Ra3SrO4 in No. 65 was studied in PBEsol, where its mean atomic volume equals 21.3 Å³ per atom.
Within r²SCAN, Mn2Co21B6 in Fm-3m is found to have a mean atomic volume of 9.7 Å³ per atom.
Mg3Cd2HgTe6 in No. 8 was studied in HSE06, where its mean atomic volume equals 34.5 Å³ per atom.
NaLi2N in No. 119 was studied in MACE-MPA-0 (machine-learned potential), where its mean atomic volume equals 14.4 Å³ per atom. When NaLi2N (Cmmm) is measured, the volume is 13.53 Å³/atom (diffraction).
B7N4P3 in No. 119 (at p = 3 GPa) was studied in GFN1-xTB (tight binding), where its mean atomic volume equals 8.2 Å³ per atom.
BaAgGaGe2 in No. 119 was studied in PBEsol, where its mean atomic volume equals 22.1 Å³ per atom.
Within r²SCAN, Ba2NbO4 in I4/mmm is found to have a mean atomic volume of 16.1 Å³ per atom.
Within r²SCAN, Tl2Ra2Ca2Cu3O10 in Imm2 is found to have a mean atomic volume of 14.6 Å³ per atom.
copper(II) metavanadate in No. 2 (biaxial ε∥ = -2.4%, (001) plane) was studied in PET-OMat-S (machine-learned potential), where its mean atomic volume equals 13.3 Å³ per atom.
ordered Hf0.5Ti0.5Ge in No. 166 was studied in PET-MAD-S 1.6 (machine-learned potential), where its mean atomic volume equals 18.3 Å³ per atom.
IrAsTe in No. 14 was studied in PET-OMAD-S (machine-learned potential), where its mean atomic volume equals 20.5 Å³ per atom.
Within r²SCAN, VPd8In2 in No. 12 is found to have a mean atomic volume of 15.7 Å³ per atom.
Within HSE06+D3, chalcopyrite silver aluminum ditelluride is found to have a mean atomic volume of 29.2 Å³ per atom. In experiments on it, the volume is 29.31 Å³/atom (diffraction).
MgAg5Ga6 in C2/m was studied in r²SCAN, where its mean atomic volume equals 17.2 Å³ per atom.
Within PET-OMAD-S+D3(BJ) (machine-learned potential), P4SeO7 in No. 2 (at p = 2 GPa) is found to have a mean atomic volume of 13.3 Å³ per atom.
TaFeGa in No. 74 was studied in r²SCAN, where its mean atomic volume equals 14.2 Å³ per atom.